First-principles data

| Compound | Symmetry | System | observed | Theory | Sommerfeld coefficient γ [mJ/(mol K²)] |
|---|---|---|---|---|---|
| VMoO5 | Cm | - | - | PBEsol+DMFT | 5.369 |
| trigonal LaMgNi2Si2 | P-3m1, trigonal | - | - | PBEsol+DMFT | 9.834 |
| orthorhombic GeRh7 | Pmm2, orthorhombic | - | - | PBEsol+DMFT | 25.576 |
| trigonal HfMoS8W2 | P3m1, trigonal | - | - | PBEsol+DMFT | 2.42 |
| YNbGe | I4/mmm | - | - | PBEsol+DMFT | 10.770 |
| B35 FeGe | - | - | FeGe (P213): Sommerfeld coefficient = 10.6 mJ/(mol K²) (at low temperatures, from the heat capacity, on single crystals) | PBEsol+DMFT | 51.42 |
| CsCoS2 | Immm | -2.25% biaxial strain in the (100) plane, other dimensions held | - | PBEsol+DMFT | 19.092 |
| trigonal C4GeMoW2 | P3m1, trigonal | - | - | PBEsol+DMFT | 8.592 |